Calculated properties

formula; symmetry; system; functional; remark; result; observed
Mg4 O9 Sb2; P1̄, No. 2; -; DFT-r2SCAN; -; "energy above hull 15 meV/atom; cohesive energy 4.86 eV/atom; density 4.94 g/cm³; formation energy with spin-orbit coupling -2.355 eV/atom"; -
orthorhombic perovskite LaTmO₃; -; thulium self-interstitial (Tmᵢ); DFT-HSE06; 4f levels left out; "transition level above valence band (+3/+2) 4.61 eV; transition level below conduction band (+3/+2) 1.84 eV; transition level above valence band (+2/+1) 4.96 eV; transition level below conduction band (+2/+1) 1.49 eV; transition level above valence band (+1/0) 5.05 eV; transition level below conduction band (+1/0) 1.40 eV"; -
Rb4IrO4; I4/m; -; DFT-r2SCAN; -; "electrons per atom (filled shells, Rb 4p) 5.9; band centre from the valence band top (filled shells, Rb 4p) -11.47 eV; electrons per atom (filled shells, Ir 5d) 6.7; band centre from the valence band top (filled shells, Ir 5d) -3.81 eV; electrons per atom (filled shells, O 2p) 5.1; band centre from the valence band top (filled shells, O 2p) -2.92 eV"; -
cubic inverse perovskite Ca₃GeO; -; -; HSE12s; -; calculated smallest direct gap 0.509 eV; Ca3GeO (Imma): optical gap = 0.8 eV (from a Tauc plot for a direct gap, at room temperature, by diffuse reflectance, on a pressed powder)
Ag3Cl2F; I4/mmm; -; DFT-r2SCAN; has imaginary modes; "most imaginary phonon frequency -24 cm-1; highest phonon frequency 316 cm-1; highest longitudinal phonon frequency at gamma 316 cm-1"; -
C15 YNi₂(111) grown on trigonal BaMg₂Sb₂(0001); -; -; r²SCAN+rVV10; this method failed a lab check: work of separation; work of separation 2.12 J/m²; -
Ga1 N6 Sc3 Y2(100) slab; C2/m, No. 12; 13.7 Å thick layer; DFT-HSE06; -; calculated band gap 1.41 eV; -
F1 O1 Ru1; P4₁2₁2, No. 92; -; DFT-r2SCAN; -; volume 11.3 Å³ per atom; -
Rb2Mg2BiAs; P4mm; -; r²SCAN+rVV10; -; "electrons per atom (filled shells, Rb 4p) 6.0; band centre from the valence band top (filled shells, Rb 4p) -12.15 eV; electrons per atom (filled shells, Bi 6s) 1.8; band centre from the valence band top (filled shells, Bi 6s) -9.99 eV; electrons per atom (filled shells, Bi 6p) 4.9; band centre from the valence band top (filled shells, Bi 6p) -1.43 eV"; -
FeNiRh; I4mm; -; DFT-r2SCAN; -; states at the Fermi level 1.00 per eV per atom; -
Ga3 V7; C2/m, No. 12; -; DFT-r2SCAN; -; resistivity times mean free path along worst axis 66.4 ×10⁻¹⁶ Ω m²; -
Ba1 O5 Sn2; C2/m, No. 12; -; rigid-ion Morse (force field); without LO-TO splitting; highest zone-center phonon 801 cm⁻¹; -
TiMoCu; P4/nmm; -; DFT-r2SCAN; -; volume 14.5 Å³ per atom; -
strontianite (SrCO₃); -; -; DFT-r2SCAN; -; "electron Frohlich coupling 4.23; electron polaron binding 215 meV; electron polaron mass 2.8 m_e; hole Frohlich coupling 7.05; mean longitudinal polar phonon 48 meV"; -
Cl8 In1 Na1 Pu2; P2/m, No. 10; -; r²SCAN+rVV10; -; "energy above hull 90 meV/atom; cohesive energy 3.92 eV/atom; density 4.19 g/cm³; formation energy with spin-orbit coupling -2.094 eV/atom"; -
Cl6 In1 K2 Tl3; C2/m, No. 12; -; r²SCAN+rVV10; -; "field gradient Vzz (K) -0.142 ×10²¹ V/m²; field gradient's asymmetry (K) 0.80; quadrupole coupling size (K) 0.207 MHz; highest NQR line (K) 0.114 MHz; field gradient Vzz (In) 0.85 ×10²¹ V/m²; field gradient's asymmetry (In) 0.36"; -
MgZn5O6; Pm; -; DFT-HSE06; -; "calculated widest gap near the Fermi level 2.726 eV; calculated gap between filled and empty levels 2.726 eV"; -
Cd1 Cl6 K1 V1; Cc, No. 9; -; DFT-HSE06; -; sizes of the largest moments within atomic spheres (V) 1.75 μB; -
Co4 O8 Sr1(001) slab; C2/m, No. 12; terminated by a half-occupied layer of Sr, with 4 O beneath, from the bulk band edges; r²SCAN+U; -; surface electron affinity 1.68 eV; -
Al1 Ba1 F6 Li1; P2₁/c, No. 14; -; DFT-HSE06; -; calculated band gap 9.87 eV; -
cubic Laves phase Au₂Pb; -; -; EAM (force field); without LO-TO splitting; highest zone-center phonon 128 cm⁻¹; -
Re1 Si10 W4; I4/m, No. 87; -; MS2; -; "density 10.04 g/cm³; states at Fermi level 0.25 per eV per atom"; -
Ca2V2O7; C2/m; Ca on V's site; r²SCAN with HSE06 band edges; -; "transition level below conduction band (+3/+2) 4.23 eV; transition level above valence band (+2/+1) 1.39 eV; transition level below conduction band (+2/+1) 3.39 eV; transition level above valence band (-2/-3) 3.17 eV; transition level below conduction band (-2/-3) 1.60 eV"; -
Co1 Cs2 O3; Cmce, No. 64; -; r²SCAN+U; -; "elastic constant (C44) 7.4 GPa; elastic constant (C55) 16.0 GPa; elastic constant (C66) 13.1 GPa"; -